Computed values

PET-OMAD-S (machine-learned potential) gives Sn2PbTe3 (Immm, orthorhombic) a V/N of 32 Å3/atom.

r2SCAN+U gives Ni2SiO5 (C2/m, monoclinic) a V/N of 12 Å3/atom.

r²SCAN gives Ni6ScGe4 (P-6m2, hexagonal) a V/N of 13 Å3/atom.

optPBE-vdW gives Pd3ZrSr2Sb4 (P-4m2, tetragonal) a V/N of 25 Å3/atom.

HSE06 gives GaLiSe2 (P-4m2, tetragonal) a V/N of 23 Å3/atom. When GaLiSe2 (Pna21) is measured, the volume is 22.98 Å³/atom (diffraction).

PBE0 gives Ag2KSbS3 (P-1, triclinic) a V/N of 26 Å3/atom. In the lab, Ag2KSbS3 (P-1) shows a volume of 24.70 Å³/atom (293 K, diffraction).

r²SCAN gives ZnCsSb (P6_3/mmc, hexagonal) a V/N of 37 Å3/atom.

r2SCAN+rVV10 predicts that HgNaAs (Pnma, orthorhombic) has a V/N of 23 Å3/atom.

WC gives NaAlSe2 (I4/mcm) a V/N of 23 Å3/atom. In experiments on NaAlSe2 (C2/c), the volume is 24.88 Å³/atom (diffraction).

r2SCAN+rVV10 predicts that Sn3PdO8 (Cmmm, orthorhombic) has a V/N of 12 Å3/atom.

rev-vdW-DF2 gives 3R-MoTe2 (R3m, rhombohedral) a V/N of 26 Å3/atom. When MoTe2 (P63/mmc) is measured, the volume is 24.96 Å³/atom (diffraction).

PET-OMat-S (machine-learned potential) predicts that Ti2FeIr2CuGa2 (P-4m2) (P-4m2 order with 100% unlike pairs) has a V/N of 14 Å3/atom.

r²SCAN gives TaGdSi (P4/nmm, tetragonal) a V/N of 21 Å3/atom.

r2SCAN+rVV10 gives AgK2Cl4 (P4/mmm, tetragonal) a V/N of 29 Å3/atom.

r2SCAN-L predicts that MgO has a V/N of 9 Å3/atom. In the lab, MgO (Fm-3m) shows a volume of 9.34 Å³/atom (296 K, diffraction).

r²SCAN predicts that WHfO4 (C2/m, monoclinic) has a V/N of 13 Å3/atom.

r2SCANh predicts that Ga16Cu16PbSe16S15 (P2, monoclinic) has a V/N of 20 Å3/atom.

r2SCAN+rVV10 gives Nb2FeS6 (Cc, monoclinic) a V/N of 19 Å3/atom.

r²SCAN gives CuAg2AsS4 (Ama2, orthorhombic) a V/N of 21 Å3/atom.

r²SCAN gives SnAg5Se5 (C2/m, monoclinic) a V/N of 23 Å3/atom.

r²SCAN predicts that AuBe (P213) has a V/N of 13 Å3/atom. Measurements on it find a volume of 12.71 Å³/atom (diffraction).

GGA-PBEsol gives SnIr2Sc3 (P4/mmm, tetragonal) a V/N of 18 Å3/atom.

r2SCAN+rVV10 predicts that Bi2RhLa (I4/mmm, tetragonal) has a V/N of 27 Å3/atom.

r²SCAN gives ordered MgIn0.25Ga0.75 (P4/mmm, tetragonal) a V/N of 20 Å3/atom.